Crystal, Space group, System, measured, Functional, Remark, Highest phonon wavenumber at q = 0 (without LO–TO splitting) [cm^-1]
MgZn3Se2Te2, P3m1, at 8 GPa, -, PBEsol+U+D3(BJ)+SOC, without LO-TO splitting, 377
CaMgAl, P4/nmm, at 2 GPa, -, PET-OMat-S (machine-learned potential), without LO-TO splitting, 274
xenotime YbPO4, -, -, "highest zone-centre phonon = 1065 cm⁻¹ (295 K, micro-Raman)", DFT-LDA, without LO-TO splitting, 1059
ε-Cu3Sn, Pmmn, +3% shear strain between [010] and [100], -, GGA-PBEsol, without LO-TO splitting, 226
GaAl3N4, P3m1, +2.4% uniaxial strain along [0001], -, GGA-PBEsol, without LO-TO splitting, 787
TaRuCoCu, F-43m, -, -, PET-OMat-S (machine-learned potential), without LO-TO splitting, 199
ScAlN2, R-3m, -2.4% uniaxial strain along [11-20], -, r²SCAN, without LO-TO splitting, 715
NbMoC2, P-6m2, -, -, MACE-MPA-0 (machine-learned potential), without LO-TO splitting, 555
In2AlGaP3As, Cm, -, -, r²SCAN, without LO-TO splitting, 398
VPdSb, F-43m, at 2.5 GPa, -, GGA-PBEsol, without LO-TO splitting, 193
R-Nb2O5, C2/m, "+2% uniaxial strain along [010], other dimensions held", "unstrained Nb2O5 (N, C2/m): highest zone-centre phonon = 995 cm⁻¹ (298 K)", r²SCAN, without LO-TO splitting, 801
ScAg3As2O8, C2/m, -, -, HSE, without LO-TO splitting, 880
Cs4AuCuAs2, C2/m, -1.5% uniaxial strain along [100], -, GGA-PBEsol, without LO-TO splitting, 269
Ta7VAu4, I4mm, -, -, PET-OMat-S (machine-learned potential), without LO-TO splitting, 234
Ca4AsP11, P1, +2% biaxial strain in the (100) plane, -, GGA-PBEsol, without LO-TO splitting, 452
Li6YLuAs4, C2/m, -, -, r²SCAN, without LO-TO splitting, 469
KZn2F5, Immm, -, -, PET-MAD-S 1.6 (machine-learned potential), without LO-TO splitting, 472
Cr2Pd, P4/nmm, at 2 GPa, -, CHGNet 0.3.0 (machine-learned potential), without LO-TO splitting, 273
La2Y4Sn3O2, I4/mmm, -, -, GGA-PBEsol, without LO-TO splitting, 339
hexagonal NbB2, -, -, -, r²SCAN, without LO-TO splitting, 801
CuGa2AsTe2, I-4m2, -, -, PET-MAD-S 1.6 (machine-learned potential), without LO-TO splitting, 246
CuAu2AgIn, P3m1, -, -, r²SCAN, without LO-TO splitting, 182
Cd4BeS5, I-4, -, -, r²SCAN, without LO-TO splitting, 479
Ag2In5, C2/m, -, -, SevenNet-0 (machine-learned potential), doubtful: it relaxed to a cell whose proportions differ from the given one's by over 8%; without LO-TO splitting, 127